Measured properties

formula	volume of the conventional unit cell (experimental)
AmO2 (CaF2 type, Fm-3m, 12 atoms per cell)	155.5 Å³, or 12.96 Å³ per atom
Cs2GeF6 (Fm-3m, Z = 4, Debye-Scherrer X-ray powder diffraction)	729 Å³, or 20.25 Å³ per atom
Sm3Ge13Ru4 (Pm-3n, 40 atoms per cell, diffraction)	732.9 Å³, or 18.32 Å³ per atom
TlCO2 (P21/c, 16 atoms per cell, 296 K, diffraction)	254 Å³, or 15.88 Å³ per atom
GdMn2Si2 (I4/mmm, Z = 2, powder X-ray diffraction)	163.2 Å³, or 16.32 Å³ per atom
K2ZnF4 (K2NiF4 type, I4/mmm, 14 atoms per cell)	215.9 Å³, or 15.42 Å³ per atom
HgCr2Se4 (cubic, Fd-3m, Z = 8)	1243 Å³, or 22.20 Å³ per atom
NpRu2 (Fd-3m, Z = 8, diffraction)	412.8 Å³, or 17.20 Å³ per atom
YBi2IO4 (P4/mmm, 8 atoms per cell, diffraction)	145.1 Å³, or 18.14 Å³ per atom
Mn4Be3Si3SO12 (P-43n, Z = 2, diffraction)	558.7 Å³, or 12.14 Å³ per atom
CuInTe2 (chalcopyrite, I-42d, 16 atoms per cell, 298 K)	472.1 Å³, or 29.51 Å³ per atom
NH4H2AsO4 (I-42d, 48 atoms per cell)	457.4 Å³, or 9.53 Å³ per atom
Fe8N (tetragonal, I4/mmm, 18 atoms per cell, metastable phase, also written Fe16N2)	205.9 Å³, or 11.44 Å³ per atom
CaWO4 (scheelite, I41/a, Z = 4)	310.5 Å³, or 12.94 Å³ per atom
LaTmO3 (Pnma, Z = 4, powder, diffraction)	299.5 Å³, or 14.97 Å³ per atom
C10H7S (P21/c, Z = 4, 93 K, diffraction)	728 Å³, or 10.11 Å³ per atom
C5H12O8N8 (I-4, Z = 2, 293 K, diffraction)	589.8 Å³, or 8.94 Å³ per atom
CaGaAu (Pnma, Z = 4, diffraction)	255.8 Å³, or 21.31 Å³ per atom
CaFe4As3 (orthorhombic, SDW state, Pnma, 32 atoms per cell, 15 K, diffraction)	511.3 Å³, or 15.98 Å³ per atom
NiTe (hexagonal, P63/mmc, 4 atoms per cell)	73.04 Å³, or 18.26 Å³ per atom
InAgTe2 (I-42d, Z = 4, diffraction)	528.4 Å³, or 33.02 Å³ per atom
Ca2NiN2 (I4/mmm, 10 atoms per cell, powder XRD)	155.6 Å³, or 15.56 Å³ per atom
V3AsC (Cmcm, 20 atoms per cell, diffraction)	244.2 Å³, or 12.21 Å³ per atom
HoCuMo2O8 (Pbca, 96 atoms per cell, diffraction)	1434 Å³, or 14.94 Å³ per atom